Calculated properties

At the revTPSS level, Bi substituting for Si in alpha-quartz SiO2 (space group P3221) (1 in 9) shows a net spin moment of the cell of 1 μB and a largest spin moment on one atom of 0.283 μB.
According to HSE06, the (1 0 1) surface plane of FeCo2Al3 (space group P4/mmm, #123) (10.7 Å film) has a net moment of 0.63 μB/atom.
According to r2SCAN with HSE06 band edges, a Ba vacancy defect in BaIn2O4 (space group P2_1/m, #11) (in the growth that favours it most) has a formation energy with Fermi level at valence band top (charge +3) of 3.48 eV, a formation energy with Fermi level at valence band top (charge +1) of 3.58 eV, a formation energy with Fermi level at valence band top (charge -1) of 4.84 eV and a formation energy with Fermi level at valence band top (charge -2) of 5.96 eV.
According to r²SCAN, YCuP (space group P-6m2, #187) has a shear modulus of 80.6 GPa, a Young's modulus of 197 GPa, a Poisson ratio of 0.22, a density of 5.79 g/cm³, a hydrostatic bulk modulus of 114 GPa and a universal anisotropy index of 0.08.
At the GGA-PBEsol level, Fe2Mn3Pt2Ni (space group Pmm2, #25) (+1.5% biaxial strain in the (001) plane) shows a longest distance from Pt to its first shell of neighbours of 2.969 Å and a strain normal to the (001) plane of -2.296 %.
At the SCAN+rVV10 level, C10Cl4N4S4 (space group P2_1/c, #14) (remark: doubtful) shows a mean electron mass of 4.44 m_e.
At the GGA-PBEsol level, 4H-SiC (-2.4% biaxial strain in the (0001) plane) shows an energy relative to the unstrained cell of 23.90 meV/atom and a mean in-plane stress, positive in tension of -15.85 GPa.
According to r²SCAN, Sr4PdAg3 (space group Pmm2) has a colour CIELAB (L*) of 80, a colour CIELAB (a*) of 4, a colour CIELAB (b*) of 4 and a colour CIELAB (C*) of 5.
According to HSE06, the (110) surface of In2S3 (space group I41/amd) (ending in half a plane of In3S6 over In, from the bulk band edges) has a surface ionization energy of 6.97 eV.
At the HSEsol+SOC level, MgYAl4 (space group Immm, #71) shows a density of states within about 0.2 eV of the Fermi level of 0.322 states/eV per atom.
According to r2SCAN+U+rVV10, FeClF6 (space group P21) has a field gradient Vzz (Fe) of -0.70 ×10²¹ V/m², a field gradient's asymmetry (Fe) of 0.57, a field gradient Vzz (Cl) of -75.8 ×10²¹ V/m², a field gradient's asymmetry (Cl) of 0.12, a quadrupole coupling size (Cl) of 150 MHz and a highest NQR line (Cl) of 75.0 MHz.
At the r2SCAN shifted to the HSE06 gap level, Ca2Mg2GeSi (space group P4mm, #99) shows a theoretical onset above band gap of 0.11 eV, an onset of direct absorption at 10 per μm of 1.90 eV, a direct absorption at 589 nm of 34 per μm and an efficiency of an ideal solar cell 0.5 μm thick by direct absorption of 13.6 %.
According to r²SCAN, Rh6Ga5Si (space group Immm) has a unscreened plasma energy of free electrons of 5.62 eV, a least unscreened plasma energy over polarisations of 4.75 eV, a lowest plasmon of 19.83 eV, a sunlight absorbed by an opaque piece of 44 %, a daylight through a 10 nm film of 29 % and a width of hyperbolic range of 0.00 eV.
According to MACE-MPA-0 (machine-learned potential), Ta2Cu (space group Fmmm, #69) (remark: without LO-TO splitting) has a top optical phonon of 194 cm-1.
According to HSE06, Ac3Al2RhO9 (space group P-3m1) has a theoretical band gap of 3.67 eV.
According to r2SCAN+SOC, electrons in the conduction band of NaAlGe (space group P4/nmm, #129) (remark: The undoped crystal's own electrons and holes change the coefficient by 10 μV/K or more up to 10²⁰ per cm³ at 300 K, up to 10²⁰ at 600 K and up to 10²⁰ at 900 K, and the second set's often at heavier doping and lower temperature too. Those values, of which some even have their sign reversed, hang on the overlap, and on giving electrons and holes the same relaxation time. r2SCAN can close a real gap. HSE06 gives these bands no gap) has a highest power factor over relaxation time (300 K) of 6.6 ×10¹⁰ W/(m K² s), a highest power factor over relaxation time (600 K) of 24 ×10¹⁰ W/(m K² s) and a highest power factor over relaxation time (900 K) of 45 ×10¹⁰ W/(m K² s).
At the r²SCAN level, Ta3Nb4V (space group P4/mmm, #123) shows a net moment of 0.00 μB/atom.
According to HSE06, SrRu2O6 (space group P-31m) has a theoretical band gap of 2.35 eV. As measured, SrRu2O6 (P-31m) has a band gap of 0.4 eV (single crystal, 10 K, Ru L3 RIXS).
At the r²SCAN level, Ba2Cu6As3 (space group P-62m) shows a quadrupole coupling size (As) of 33.3 MHz and a highest NQR line (As) of 16.9 MHz.
At the HLE17 level, CdBe4S3Te2 (space group Imm2, #44) shows a mean electron mass of 0.48 m_e.
At the GGA-PBEsol level, SrCa2Sb2 (space group P-3m1, #164) shows a bulk modulus of 33 GPa.
At the GGA-PBEsol level, Hf6Nb2VIn3 (space group Cmmm) shows a transverse speed of sound in a polycrystal of 2.047 km/s and an elastic Debye temperature of 251.6 K.
According to r2SCAN+rVV10, amorphous 57.8HfO2·26.6SiO2·8.1Lu2O3·7.5Al2O3 (remark: a learned potential made the glass) has a harmonic heat capacity (100 K) of 0.134 J/(g K), a harmonic heat capacity (150 K) of 0.200 J/(g K), a harmonic heat capacity (200 K) of 0.255 J/(g K), a harmonic heat capacity (250 K) of 0.297 J/(g K), a harmonic heat capacity (300 K) of 0.330 J/(g K) and a harmonic heat capacity (400 K) of 0.374 J/(g K).
At the HSE06 level, In2GaP2As (space group I-4m2, #119) (+1.5% biaxial strain in the (001) plane) shows a theoretical smallest direct gap of 1.175 eV.